First-principles data

r2SCAN predicts that tausonite (TiSrO₃) (+2.4% equibiaxial strain in (111)) has a cell volume per atom of 12.3 Å³/atom. Experiment gives unstrained TiSrO3 (Pm-3m) a volume of 11.91 Å³/atom (diffraction).
r2SCAN+rVV10 gives Pd5BiSe2 in I4/mmm a cell volume per atom of 18.9 Å³/atom.
PET-MAD-S 1.6 (machine-learned potential) gives HgLiCsF₆ in P312, No. 149 a cell volume per atom of 18.6 Å³/atom.
r2SCAN predicts that GaZr₄P in P4/mcc, No. 124 has a cell volume per atom of 19.4 Å³/atom.
r2SCAN+U gives Y2Co(SO4)2(TeO3)2 in P-1 a cell volume per atom of 13.6 Å³/atom.
PBEsol predicts that Au₄Pd₇Mg in P-1, No. 2 has a cell volume per atom of 15.4 Å³/atom.
HSE06 gives orthorhombic FeBiO₃ a cell volume per atom of 11.9 Å³/atom. In the lab, FeBiO3 (R3c) shows a volume of 12.48 Å³/atom (diffraction).
r2SCAN predicts that Al₆PtNi₃La in Amm2, No. 38 has a cell volume per atom of 15.5 Å³/atom.
r2SCAN gives Ga₃Pd₅Ba in Cmcm, No. 63 a cell volume per atom of 18.9 Å³/atom.
r2SCAN predicts that ordered Sr₃Si₀.₅Ge₀.₅O in Imm2, No. 44 (at p = 1.5 GPa) has a cell volume per atom of 24.9 Å³/atom.
MACE-MPA-0 (machine-learned potential) predicts that FeCe₂Ge₄ in Amm2, No. 38 (+1% uniaxial deformation along [100]) has a cell volume per atom of 20.5 Å³/atom.
r2SCAN gives VLiNa₂H₆ in Fm-3m, No. 225 a cell volume per atom of 10.3 Å³/atom.
r2SCAN predicts that CuSr₂O₂F₂ in I4/mmm, No. 139 has a cell volume per atom of 14.1 Å³/atom.
PBEsol predicts that TiTa3Si2C6 in P3m1 has a cell volume per atom of 12.6 Å³/atom.
r2SCAN gives IrMgBa₂O₆ in P-3m1, No. 164 a cell volume per atom of 13.5 Å³/atom.
r2SCAN predicts that a random alloy of Ge0.619Si0.381O2 in P42/mnm has a cell volume per atom of 8.7 Å³/atom.